Mo2NbZr (Fm-3m)
functional: r²SCAN
direction-averaged Drude plasma frequency: 8.063 eV
mean ρ0 × λ over crystal directions: 5.356 10⁻¹⁶ Ω m²
Poisson's ratio (Hill): 0.417
vL (polycrystal): 5.074 km/s
transverse acoustic velocity vT in polycrystalline form: 1.910 km/s
Debye temperature derived from elastic moduli: 248.6 K

SrCd (Pm-3m), +1.12% shear strain between [001] and [110]
functional: PBEsol
remark: doubtful: the differences between the cells may be largely numerical noise or rounding
direction-averaged Drude plasma frequency: 4.805 eV
mean ρ0 × λ over crystal directions: 15.28 10⁻¹⁶ Ω m²

CsCl-type ruthenium monosilicide
functional: r²SCAN
direction-averaged Drude plasma frequency: 5.808 eV
mean ρ0 × λ over crystal directions: 17.44 10⁻¹⁶ Ω m²

rock-salt ScP (Fm-3m)
functional: PBEsol
direction-averaged Drude plasma frequency: 3.230 eV
mean ρ0 × λ over crystal directions: 35.37 10⁻¹⁶ Ω m²
Poisson's ratio (Hill): 0.235
vL (polycrystal): 7.463 km/s
transverse acoustic velocity vT in polycrystalline form: 4.392 km/s
Debye temperature derived from elastic moduli: 552.2 K

Re (Fm-3m)
functional: PBEsol
direction-averaged Drude plasma frequency: 9.691 eV
mean ρ0 × λ over crystal directions: 4.422 10⁻¹⁶ Ω m²
Poisson's ratio (Hill): 0.281
vL (polycrystal): 5.567 km/s
transverse acoustic velocity vT in polycrystalline form: 3.071 km/s
Debye temperature derived from elastic moduli: 416.9 K
measured: Re (P63/mmc): longitudinal speed of sound = 5.36 km/s (298 K), transverse speed of sound = 2.89 km/s (polycrystal), Debye temperature = 430 K (calorimetric, low-temperature limit); Re (hexagonal, P63/mmc): Poisson's ratio = 0.26 (polycrystal, derived from measured elastic moduli)

PdTe (P63/mmc), on the lattice of ScTe
functional: PBEsol
direction-averaged Drude plasma frequency: 4.599 eV
Drude plasma frequency for light polarized in the basal plane: 4.133 eV
c-axis Drude plasma frequency: 5.413 eV
mean ρ0 × λ over crystal directions: 14.04 10⁻¹⁶ Ω m²
basal-plane ρλ: 17.80 10⁻¹⁶ Ω m²
ρλ figure of merit for c-axis transport: 9.868 10⁻¹⁶ Ω m²

alpha-Pd3Nb, applied [001]–[110] shear of +3.6%
functional: PBEsol
remark: doubtful: the differences between the cells may be largely numerical noise or rounding
direction-averaged Drude plasma frequency: 4.429 eV
mean ρ0 × λ over crystal directions: 13.39 10⁻¹⁶ Ω m²

L12 yttrium trialuminide
functional: PBEsol
direction-averaged Drude plasma frequency: 5.811 eV
mean ρ0 × λ over crystal directions: 14.05 10⁻¹⁶ Ω m²
Poisson's ratio (Hill): 0.182
vL (polycrystal): 6.697 km/s
transverse acoustic velocity vT in polycrystalline form: 4.177 km/s
Debye temperature derived from elastic moduli: 515.2 K

TaWMo2 (Fm-3m)
functional: PBEsol
direction-averaged Drude plasma frequency: 7.610 eV
mean ρ0 × λ over crystal directions: 7.323 10⁻¹⁶ Ω m²
Poisson's ratio (Hill): 0.304
vL (polycrystal): 5.508 km/s
transverse acoustic velocity vT in polycrystalline form: 2.922 km/s
Debye temperature derived from elastic moduli: 386.8 K